DFT results

Compound; Symmetry; Case; observed; Theory; Remark; Result
VZn3; #221; at 4 GPa; VZn3 (Pm-3m) at ambient pressure: volume = 14.24 Å³/atom (diffraction); PET-OMAD-S (machine-learned potential); -; volume 12.9 Å³/atom
cuprite cuprous oxide; -; at 4 GPa; Cu2O (Pn-3m) at ambient pressure: band gap = 2.1 eV (298 K); rSCAN; -; calculated band-gap energy 0.83 eV
10% CdTe-alloyed ZnTe:P (N_P = 10^16.67 cm⁻³, T_growth = 800 °C, anion share = 0.38); -; -; -; HSE (33% exact exchange) defect energies in mass action; -; "log₁₀ of the valence-band hole concentration in cm⁻³ 16.68; log10 of the solid solubility limit in atoms/cm³ 18.91; dopant chemical potential relative to saturation -0.947 eV"
HfTaTi2N4; #119; -; -; r2SCAN; -; minimum optical phonon frequency ω_min at the Γ point (imaginary modes negative) 136.3 cm⁻¹
Nb2GeAs; #187; -; -; r2SCAN; -; volume 17.5 Å³/atom
Sc2ZrCu2Si3; Cmcm; -; -; PBE; -; volume 16.3 Å³/atom
WReTe2; #115; -; -; r2SCAN+rVV10; the magnetic order is undecided; "maximum local moment m_max 0.34 μB; spontaneous magnetization 0.05 T; modulus of the electron spin polarization P(EF) 4 %; E(lowest non-FM order) − E(FM) 2 meV per magnetic atom"
B2 AuZn; Pm-3m; -; -; r2SCAN; -; formation energy ΔEcp relative to the most competing phases 11 meV/atom
BaHf(BO3)2; #148; -; BaHf(BO3)2 (R3c): volume = 13.00 Å³/atom (295 K, diffraction); r2SCAN; -; volume 13.0 Å³/atom
Li4H3Cl; #221; -; -; r2SCAN+rVV10; doubtful: it includes the strain energy of another functional's geometry; formation energy -0.76 eV per atom
TaAs2; P6222; -; -; RPBE; -; volume 17.3 Å³/atom
Be2PtSe3; #115; temperature: 300; -; Boltzmann equation in r2SCAN; -; orientation-averaged phonon thermal conductivity at 300 K from r²SCAN Boltzmann transport calculations 29.31 W m⁻¹ K⁻¹